DFT results

[PET-MAD-S 1.6+D3(BJ) (machine-learned potential)] post-perovskite magnesium metagermanate, biaxially strained by +1% in the (010) plane: V/N = 9.2 Å³/atom; vs experiment: unstrained MgGeO3 (C2/c): volume = 10.88 Å³/atom (293 K, diffraction)